Crystal	Symmetry	System	Functional	Remark	Result	measured
C14H10BrNO2	P-1, triclinic	-	r2SCAN+rVV10	-	volume 9.9 Å^3/atom	-
IrS4	P21/c	-	r2SCAN+rVV10	-	1D u_rms(Ir) at 298 K 0.084 Å; 1D u_rms(S) at 298 K 0.095 Å	-
CaO2Sr	I41/amd, tetragonal	-	r²SCAN	-	C11 200 GPa; C12 52.3 GPa; C13 54.8 GPa; C33 210 GPa; C44 64.5 GPa; C66 63.2 GPa	-
Ca4BiAsN	I4mm	-	r2SCAN+rVV10	-	Ca-3d N(EF) per eV per Ca atom 0.14; Bi-6s N(EF) per eV per Bi atom 0.004; Bi-6p N(EF) per eV per Bi atom 0.99; As-4s N(EF) per eV per As atom 0.004; As-4p N(EF) per eV per As atom 0.64; N-2p N(EF) per eV per N atom 0.55	-
CaB2C6	Fmm2	-	r²SCAN	-	εs 14.0	-
Cs2GeO2S	C2/m, monoclinic	-	r2SCAN+rVV10	-	conduction-band effective mass 0.43 mₑ	-
BaLa2O5Zn	I4/mcm, tetragonal	at a temperature of 300 K	r²SCAN	-	frequency below which phonons contribute 50% of κL 52 cm^-1; frequency below which phonons contribute 90% of κL 223 cm^-1	-
F9PdTl3Zn2	P-3m1, trigonal	-	r²SCAN	-	net magnetization 0.00 μ_B/atom	-
HNaS	Pmc21, orthorhombic	-	DFT-LDA	-	calculated Eg (direct) 2.767 eV	-
Au2O3	Fdd2, orthorhombic	F replacing O, 8a site (0, 0, 0.06), in equilibrium with the host's decomposition products	r2SCAN with HSE06 band edges	-	midgap formation energy 0.44 eV	-
KSe3	C2, monoclinic	holes	r2SCAN+SOC	The undoped crystal's own electrons and holes change the coefficient by 10 μV/K or more up to 10¹⁸ per cm³ at 600 K and up to 10¹⁹ at 900 K, and the second set's often at heavier doping and lower temperature too. Those values, of which some even have their sign reversed, hang on the gap, and on giving electrons and holes the same relaxation time. r2SCAN usually makes a gap too narrow. HSE06 gives these bands a gap of 1.12 eV	thermoelectric power (TEP) at 300 K with doping of 1e+18 per cubic centimetre 480 μV K⁻¹; thermoelectric power (TEP) at 300 K with doping of 1e+19 per cubic centimetre 285 μV K⁻¹; thermoelectric power (TEP) at 300 K with doping of 1e+20 per cubic centimetre 118 μV K⁻¹; thermoelectric power (TEP) at 300 K with doping of 1e+21 per cubic centimetre 36 μV K⁻¹	-
AgF12Nb2	P-1, triclinic	-	r2SCAN+rVV10	-	mass-specific isochoric heat capacity at 298 K 0.589 kJ/(kg K)	-
PSeV	Immm, orthorhombic	using the NbPSe cell parameters	GGA-PBEsol	-	near-Fermi-level density of states (DOS, window half-width ≈ 0.2 eV) 0.920 states/eV per atom; spin polarization near EF 12.55 %; maximum site-projected spin moment 0.139 μB	-
rock-salt LiCl	Fm-3m	-	r²SCAN	-	high-frequency relative permittivity 2.83; lattice contribution to the permittivity ε_latt 9.43; n 1.68; optical anisotropy Δn 0.000; reflectance R (hν < Eg) 0.065; electronic part of the polarisability (αel) 3.02 Å³ per formula unit	electronic permittivity 2.7 (table mostly at 300 K), refractive index 1.662 (NaCl type, at 589 nm, 291 K)
Ge4NiPt2	R-3m, rhombohedral	-	r²SCAN	-	bulk modulus K 141 GPa	-
Sc3In	Pm-3m	-	r²SCAN	-	maximum magnetic moment on an individual atom 0.48 μB; magnetization 0.24 T; modulus of the electron spin polarization P(EF) 72 %; lowest energy among non-FM spin configurations, referenced to FM 11 meV per magnetic atom	Sc3In (P63/mmc): ordered moment 0.066 μB (for Sc, magnetisation), net moment 0.0338 μB/atom (extrapolated to 0 K, by magnetisation measurements)